Simulation summary

Fe3Co (Cmmm) / r2SCAN + SOC / spin magnetisation: 2.49 T; vs experiment: Fe3Co (phase not stated): saturation magnetisation = 2.504 T (298 K)
KMnF4 (P21/c) / r2SCAN + SOC / spin magnetisation: 0.55 T
Co2FeGe (P4/mmm) / r2SCAN + SOC / spin magnetisation: 1.49 T; vs experiment: Co2FeGe (Fm-3m): net moment = 1.44 μB/atom
Ni2Pd3Zn (Cmmm) / r2SCAN + SOC / spin magnetisation: 0.31 T
VCoSb (F-43m) / r2SCAN + SOC / spin magnetisation: 0.24 T; vs experiment: saturation moment per atom = 0.06 μB (C1_b half-Heusler)
FeNi4Pt4 (I4/mmm) / r2SCAN + SOC / spin magnetisation: 0.80 T
Rb2CrBr2Cl2 (Cmce) / r2SCAN + SOC / spin magnetisation: 0.22 T
NiCo2IrSe8 (P2/m) / r2SCAN + SOC / spin magnetisation: 0.06 T
MoNi4Rh (F-43m) / r2SCAN + SOC / spin magnetisation: 0.28 T
MgZr5Co6 (Immm) / r2SCAN + SOC / spin magnetisation: 0.27 T
Zr3FeCo8 (R3m) / r2SCAN + SOC / spin magnetisation: 0.92 T
NaIn2VF6 (R-3m) / r2SCAN + SOC / spin magnetisation: 0.15 T
V2CrFe (P4/mmm) / r2SCAN + SOC / spin magnetisation: 0.13 T
NiIr3 (R-3m) / r2SCAN + SOC / spin magnetisation: 0.16 T
LaCoAsN (P4/nmm) / r2SCAN + SOC / spin magnetisation: 0.11 T
L12-ordered CoNi3 / r2SCAN + SOC / spin magnetisation: 1.13 T; vs experiment: Co0.25Ni0.75 (alloy, Fm-3m): saturation moment per atom = 0.89 μB
LaNiPt2 (R-3m) / r2SCAN + SOC / spin magnetisation: 0.07 T
Ni2Pt (C2/m) / r2SCAN + SOC / spin magnetisation: 0.62 T
FeCo2Ni (P4/mmm) / r2SCAN + SOC / spin magnetisation: 1.88 T
CuAs2O4 (P42/mbc) / r2SCAN + SOC / spin magnetisation: 0.11 T; vs experiment: saturation moment per atom = 0.15 μB (tetragonal trippkeite (schafarzikite type), 1.85 K, SQUID magnetization)
InAlCr2O6 (R3) / r2SCAN + SOC / spin magnetisation: 0.69 T
CoPd2 (Pnma) / r2SCAN + SOC / spin magnetisation: 0.78 T
CoPt4Cu5 (P-1) / r2SCAN + SOC / spin magnetisation: 0.25 T
RbVBrCl4 (C2/m) / r2SCAN + SOC / spin magnetisation: 0.05 T
Fe5B3 (I4/mcm) / r2SCAN + SOC / spin magnetisation: 1.86 T
Mn3Co4Ge (I4/mmm) / r2SCAN + SOC / spin magnetisation: 1.65 T
Rh2Pd3Pt2 (C2/m) / r2SCAN + SOC / spin magnetisation: 0.52 T
quaternary Heusler MnCoNiGa / r2SCAN + SOC / spin magnetisation: 1.24 T; vs experiment: saturation moment per atom = 1.117 μB (5 K, SQUID magnetometry)
CsAlVF6 (Imma) / r2SCAN + SOC / spin magnetisation: 0.26 T
VNi9Ga2 (P4/mmm) / r2SCAN + SOC / spin magnetisation: 0.08 T
FrV(SO4)2 (P-3) / r2SCAN + SOC / spin magnetisation: 0.12 T
FeCo2 (P-3m1) / r2SCAN + SOC / spin magnetisation: 2.30 T